ZrNb3Ru4 (Pmmm) was studied in r2SCAN, where its energy above hull equals 81 meV/atom, its cohesive energy equals 6.60 eV/atom, its states at Fermi level equals 1.05 per eV per atom, its unenhanced Sommerfeld coefficient equals 19.68 mJ/(mol K²) and its density equals 9.93 g/cm³.

Within r2SCAN, As1 Be1 P1 Si1 (Cc) is found to have a vibrational entropy (50 K) of 3.6 J/(mol K), a vibrational entropy (100 K) of 17.2 J/(mol K), a vibrational entropy (200 K) of 48.8 J/(mol K), a vibrational entropy (298 K) of 76.8 J/(mol K), a vibrational entropy (600 K) of 137.6 J/(mol K) and a vibrational entropy (1000 K) of 186.4 J/(mol K).

Within r2SCAN, Ba1 Mg2 Si2 (P4/nmm) is found to have an energy above hull of 24 meV/atom, a cohesive energy of 3.34 eV/atom, a states at Fermi level of 0.17 per eV per atom, an unenhanced Sommerfeld coefficient of 2.00 mJ/(mol K²) and a density of 3.34 g/cm³.

As1 Pt1 Sr1 (P63/mmc) was studied in r2SCAN, where its superconducting gap equals 0.65 meV, its gap spread equals 42 %, its London penetration depth equals 55 nm, its coherence length equals 100 nm, its Sommerfeld coefficient with phonon enhancement equals 8.1 mJ/(K² mol of formula units) and its states of both spins at Fermi level equals 0.64 per eV per atom. In experiments on it, the Sommerfeld coefficient is 7.32 mJ/(mol K²).